DFT results

Task: estimate the hybrid DFT (HSE06) result for Na2Se (Fm-3m) (same cell size and shape as Na2S).
Answer: calculated smallest direct gap 3.427 eV

Experimentally, PtO2 (P-3m1) has a band gap of 1.3 eV (film, optical).
Q: What does HSE06+D3 give for beta-PtO2?
A: The calculated band gap Eg is 1.97 eV.

Task: estimate the r²SCAN+D4 result for PbFCl-type YOCl.
Answer: theoretical density 4.64 g/cm^3 and energy relative to competing phases 5 meV/atom

Q: What does r²SCAN+rVV10 give for ordered AlI0.5Br0.5 (Cm)?
A: The average volume per atom is 35.6 Å^3/atom.

Task: estimate the r²SCAN+rVV10 result for BaGe2Se5 (Fd-3m).
Answer: total magnetic moment per atom 0.00 μB per atom

Q: What does r²SCAN+D4 give for LuCl3 (P6_3/mmc)?
A: The smallest energy separation to the next band among states near the valence band maximum is 0.33 eV, the smallest principal effective mass of holes is 1.34 m_e, the highest hole effective mass in any crystal direction is 15.91 m_e, the energy separation to the next band at the valence band maximum is 0.41 eV and the limited DOS effective mass of electrons is 0.97 m_e.

Experiment gives unstrained Si (Fd-3m) a volume of 20.02 Å³/atom (298 K, diffraction).
Q: What does GFN1-xTB (tight binding) give for lonsdaleite Si (-1.5% (10-10) biaxial strain)?
A: The average volume per atom is 21.6 Å^3/atom.

Task: estimate the r²SCAN+rVV10 result for SnSe2 (R-3m).
Answer: G-modulus 18 GPa and E 46 GPa

As measured, CaCN2 (R-3m) at ambient pressure has a volume of 14.54 Å³/atom (diffraction).
Task: estimate the DFT (r2SCAN) result for CaCN2 (R-3m) (at 10 gigapascals).
Answer: average volume per atom 13.0 Å^3/atom

Task: estimate the hybrid DFT (HSE06) result for NaBaPO4 (P3m1).
Answer: calculated minimum direct band gap 6.49 eV

Q: What does DFT (r2SCAN) give for CsP5 (Imm2)?
A: The average volume per atom is 34.6 Å^3/atom.

Task: estimate the Boltzmann equation in PBEsol result for Y2CeO4Cl2 (I4/mmm) (temperature: 300).
Answer: directionally averaged lattice thermal conductivity κl at 300 K from the phonon BTE with PBEsol force constants 5.37 W/mK